| Compound | Space group | Functional | Result | observed |
|---|---|---|---|---|
| ZnTe | No. 160 | PBEsol | lowest zone-center optical phonon frequency (negative if imaginary) 28.61 1/cm; κl,avg (300 K) 16.16 W m⁻¹ K⁻¹; κ_lat ⊥ c at room temperature 16.01 W m⁻¹ K⁻¹; direction-averaged lattice contribution to the thermal conductivity at room temperature with every element isotopically pure 16.76 W m⁻¹ K⁻¹ | ZnTe (F-43m): thermal conductivity = 18 W/(m K) (300 K); ZnTe (cubic, F-43m): thermal conductivity = 0.18 W/(cm K) (300 K) |
| Li2HfSe2S | Immm | r2SCAN | average QTAIM atomic volume of Li 3.7 Å^3; average QTAIM atomic volume of Hf 12.9 Å^3; average QTAIM atomic volume of Se 33.6 Å^3; average QTAIM atomic volume of S 29.2 Å^3 | - |